Calculated properties

Zn3In2S6 in P3m1, #156 / r2SCAN+rVV10 (remark: has imaginary modes) / frequency of the most unstable phonon mode -16 cm^-1 / maximum phonon frequency 404 cm^-1 / highest LO phonon frequency at Γ 404 cm^-1
ramsdellite MnO2 / HSE06 / maximum absolute local magnetic moment on Mn (atomic-sphere integration) 2.61 Bohr magnetons [experiment: MnO2 (P42/mnm): ordered moment = 2.34 μB (for Mn)]